Calculated properties

Within r²SCAN, S5SbY7 (Cmcm, orthorhombic) is found to have a plasma frequency of 2.39 eV, a rms Fermi velocity of 2.93 ×10⁵ m/s, a resistivity times mean free path of 27.7 ×10⁻¹⁶ Ω m², a lowest plasma frequency of 1.89 eV, a highest plasma frequency of 2.75 eV and a resistivity times mean free path along best axis of 22.5 ×10⁻¹⁶ Ω m².
Within r²SCAN, LaNiC2 (Amm2) is found to have a phonon energy below which half of the resistivity at 77 K lies of 13 meV.
Within r2SCAN+rVV10, In3GaSb4 (P-43m) is found to have a rms displacement along one axis at 298 K (In) of 0.122 Å, a rms displacement along one axis at 298 K (Ga) of 0.118 Å and a rms displacement along one axis at 298 K (Sb) of 0.111 Å.
FrRb2Ag3P2 (R-3m) was studied in r2SCAN+rVV10, where its volume equals 28.9 Å³ per atom.
Within SOGGA, Sr2LaFe3O9 (P-3m1) is found to have an energy of formation of -2.23 eV per atom.
ScVN2 (R-3m) was studied in r²SCAN, where its elastic constant (C11) equals 466 GPa, its elastic constant (C12) equals 127 GPa, its elastic constant (C13) equals 117 GPa, its elastic constant (C33) equals 497 GPa, its elastic constant (C44) equals 190 GPa and its elastic constant (C14) equals 5.5 GPa.
Within PBE+U, F18Fe3K4Na5 (P-3m1, trigonal) is found to have a net moment of 0.50 μB per atom.
Within r2SCAN+rVV10, CuFr2O2 (I4/mmm, tetragonal) is found to have a mean Bader basin volume (Fr) of 38.5 Å³, a mean Bader basin volume (Cu) of 21.6 Å³ and a mean Bader basin volume (O) of 17.2 Å³.
B3ScW (Cmcm, orthorhombic) was studied in r²SCAN, where its states at Fermi level with spin-orbit coupling equals 0.16 per eV per atom and its cohesive energy with spin-orbit coupling equals 6.76 eV/atom.
CsF8H2Pt (P-1, triclinic) was studied in r²SCAN, where its electron density of states mass equals 24 m_e, its effective density of conduction states at 300 K equals 3e+21 per cm³, its distance to the next conduction band of its spin equals 2.94 eV, its hole mass equals 8.4 m_e, its hole density of states mass equals 8.4 m_e and its effective density of valence states at 300 K equals 6.2e+20 per cm³.
C15H15NSe2 (P-1, triclinic) was studied in r2SCAN+rVV10, where its electrons per atom (filled shells, C 2p) equals 2.9, its band centre from the valence band top (filled shells, C 2p) equals -5.21 eV, its electrons per atom (filled shells, H 1s) equals 0.7, its band centre from the valence band top (filled shells, H 1s) equals -6.04 eV, its electrons per atom (filled shells, N 2p) equals 3.6 and its band centre from the valence band top (filled shells, N 2p) equals -4.04 eV.
KB3S5 (P1) (-2.4% uniaxial strain along [010]) was studied in MACE-MPA-0 (machine-learned potential), where its volume equals 21.4 Å³ per atom.
Within r²SCAN, Ag2BaMg (Pmmn, orthorhombic) is found to have a unscreened plasma energy of free electrons of 4.22 eV, a least unscreened plasma energy over polarisations of 2.20 eV, a lowest plasmon of 7.78 eV, a plasmonic quality −ε1/ε2 at 633 nm of 1.0, a sunlight absorbed by an opaque piece of 31 % and a daylight through a 10 nm film of 44 %.
Within r2SCAN+U, CrF4Sr (I4/mcm, tetragonal) (at 300 K) is found to have a frequency below which heat is carried (50%) of 51 cm-1 and a frequency below which heat is carried (90%) of 153 cm-1.
Within r2SCAN+rVV10, CoTaTe2 (P3m1, trigonal) is found to have a bulk modulus of 51 GPa.
Cs2O12Pu3Tl (C2/m, monoclinic) was studied in r²SCAN, where its electron mass (along b) equals 3.3 m_e, its electron mass (at 15° from the normal to the ab plane) equals 4.4 m_e and its electron mass (at 15° from a) equals 9.0 m_e.
Li7O8RbSi2 (C2/m, monoclinic) was studied in r²SCAN, where its field gradient Vzz (Rb) equals 2.16 ×10²¹ V/m², its field gradient's asymmetry (Rb) equals 0.54, its quadrupole coupling size (Rb) equals 6.98 MHz and its highest NQR line (Rb) equals 3.66 MHz.
Cs2F6Li2Zn (R-3m, rhombohedral) was studied in HSE06, where its computed band gap equals 7.84 eV.
Within r²SCAN, the neutral C vacancy in C2CoLa (Cc, monoclinic) (site 4a at 0.48 0.08 0.92, C-rich) is found to have a unrelaxed formation energy of 2.40 eV and a change of net moment of 0.0 μB.
C4H6DyFO6(001) surface (C2/m, monoclinic) (top layer 2 H, then O and 2 O, from the bulk band edges) was studied in HSE06 (remark: 4f levels left out), where its surface electron affinity equals 1.21 eV.
Within r2SCAN with spin–orbit coupling, holes in Cu2MgSiSe4 (I-42m) is found to have a Seebeck coefficient at 900 K (doping 1e+18 per cm³) of 760 μV/K, a Seebeck coefficient at 900 K (doping 1e+19 per cm³) of 570 μV/K, a Seebeck coefficient at 900 K (doping 1e+20 per cm³) of 375 μV/K and a Seebeck coefficient at 900 K (doping 1e+21 per cm³) of 199 μV/K.
Pt4NiCu5 (P4/mmm) (+1% biaxial strain in the (001) plane) was studied in r²SCAN (remark: doubtful), where its density of states within about 0.2 eV of the Fermi level equals 0.899 states/eV per atom, its spin polarisation near the Fermi level equals -30.99 % and its largest spin moment on one atom equals 0.478 μB.
CdPSb (P1, triclinic) was studied in SG4, where its volume equals 25.4 Å³ per atom.
MnPt4Ta2V (Cmmm, orthorhombic) was studied in HSE06, where its volume equals 15.3 Å³ per atom.
CaAl2S4 (Fddd) was studied in an estimate of Ce³⁺'s light (PBEsol ΔSCF and a learned potential's force constants, scaled to measurement), where its estimated energy of Ce³⁺'s 5d-4f emission equals 2.85 eV.
Within r2SCAN+rVV10, Sc2TiZnN (P4/mmm) is found to have a density of states within about 0.2 eV of the Fermi level of 0.443 states/eV per atom.
Cu9F60Ta10 (P-1, triclinic) was studied in r2SCAN+U (remark: the magnetic order is undecided), where its largest atomic moment equals 0.44 μB, its size of the spin polarisation at Fermi level equals 100 % and its lead of parallel spins over the best other order equals 0.0 meV per magnetic atom.
Within r²SCAN, Al2Si2Sr3 (Immm, orthorhombic) is found to have an energy of formation of -0.48 eV per atom.
Ba4Ga(CN2)N3 (P21/c) was studied in r²SCAN, where its energy above hull equals 0.0 meV/atom, its cohesive energy equals 4.68 eV/atom and its density equals 5.36 g/cm³.
wurtz-stannite Ag2CdS4Si was studied in HSE06 with spin-orbit coupling, where its excess of the least direct gap over the band gap by HSE06 with spin-orbit coupling equals 0.00 eV and its narrowing of HSE06's band gap by spin-orbit coupling equals 0.01 eV.
The Cl vacancy in C4H2Cl2N4O2 (C2/c, monoclinic) (site 8f at 0.16 0.24 0.36, in equilibrium with the phases into which the crystal would decompose) was studied in r2SCAN+rVV10 with HSE06 band edges (remark: further charges may be stable), where its formation energy with Fermi level at valence band top (charge +1) equals 2.08 eV, its formation energy with Fermi level at valence band top (charge 0) equals 2.60 eV and its formation energy with Fermi level at valence band top (charge -1) equals 6.31 eV.
kesterite Ag2SnTe4Zn was studied in HSE06, where its computed band gap equals 0.88 eV.